Computed values

r2SCAN+rVV10 predicts that C17H13AgClN3O4S (P-1) has a chlorine electric field gradient (Vzz) of 35.6 ×10²¹ V/m², an EFG asymmetry parameter η at the Cl site of 0.17, a size of the Cl NMR quadrupolar coupling CQ of 70.2 MHz and a highest NQR transition frequency for Cl of 35.3 MHz.

r²SCAN gives Sr₂TaPt₇P₃ (I4̄m2) an unscreened free-carrier plasma energy ħω_p of 2.69 eV, a minimum unscreened plasma energy over polarizations of 1.94 eV, an energy of the lowest-lying plasmon of 14.71 eV, a fraction of incident sunlight absorbed by an opaque specimen of 49 %, a luminous transmittance of a 10 nm thick film of 27 % and a bandwidth of hyperbolic dispersion of 0.00 eV.

r²SCAN gives Ca₃LaSi₈ (P4̄m2) a Ca 3d contribution to N(EF) in states per eV per Ca atom of 0.17, a La 5d contribution to N(EF) in states per eV per La atom of 0.27, a La 4f contribution to N(EF) in states per eV per La atom of 0.14 and a Si 3p contribution to N(EF) in states per eV per Si atom of 0.21.

r²SCAN predicts that CdBeSe₂ (P4̄m2) has an average QTAIM atomic volume of Cd of 21.1 Å^3, an average QTAIM atomic volume of Be of 2.6 Å^3 and an average QTAIM atomic volume of Se of 33.1 Å^3.

r²SCAN predicts that Sc6RuGe2 (P-62m) has an intensity reflection coefficient at 450 nm of 48 %, an intensity reflection coefficient at 550 nm of 46 %, an intensity reflection coefficient at 633 nm of 40 % and an intensity reflection coefficient at 650 nm of 39 %.

r²SCAN predicts that Co₂Al₉ (P2₁/c) (T = 300 K) has a phonon frequency at which cumulative κ_lat reaches 50% of the total of 78 cm^-1 and a phonon frequency at which cumulative κ_lat reaches 90% of the total of 184 cm^-1.

r2SCAN+rVV10 predicts that non-crystalline GeO₂-doped In₂O₃ (9.5 mol% GeO₂) (remark: a learned potential made the glass) has a mean Born charge of Ge of 3.49 e, a mean Born charge of In of 3.25 e and a mean Born charge of O of -2.15 e.

HSE predicts that wurtzite BP (ε_biax = +0.75% in the (112̄0) plane) (remark: without LO-TO splitting) has a highest optical phonon frequency at Γ of 833 cm^-1. Experimentally, unstrained BP (zinc blende, F-43m) has a highest zone-centre phonon of 794 cm⁻¹ (300 K, Raman scattering).

WC predicts that SrNb2O6 (C2/m) has a computed Eg of 3.72 eV. In the lab, SrNb2O6 (P21/c) shows a band gap of 4.18 eV (powder, UV-vis diffuse reflectance absorption edge).

HSE gives In3AlN4 (Cm) a computed Eg of 1.44 eV.

HISS+SOC gives ordered In₀.₇₅Ga₀.₂₅P₀.₂₅Sb₀.₇₅ (Amm2) a volume per atom of 30.5 Å³ per atom.

r²SCAN gives the (130) surface of 6H-SrIrO3 (C2/c) an Ead of H using r²SCAN of -1.461 eV, a r2SCAN Ead(CO) of -2.53 eV and a r2SCAN adsorption energy of H relative to that of CO of 1.07 eV.

HSE predicts that Ca2PtAlO6 (P21/c) has a computed Eg of 0.00 eV.

r2SCAN+rVV10 gives EuSe (Pm-3m) an intensity reflection coefficient at 450 nm of 29 %, an intensity reflection coefficient at 550 nm of 25 %, an intensity reflection coefficient at 633 nm of 20 % and an intensity reflection coefficient at 650 nm of 20 %.

r2SCAN+SOC predicts that Ti₃Co₂Ag (P4/mmm) has a net spin magnetization of 0.37 T.

HSE predicts that La_{Hf}–Y_{Zr} in ordered Hf₀.₅Zr₀.₅O₂ (Pc) (long-range-ordered alloy) has a transition level (2-/0) above Ev of 1.07 eV and a transition level (2-/0) below Ec of 4.52 eV.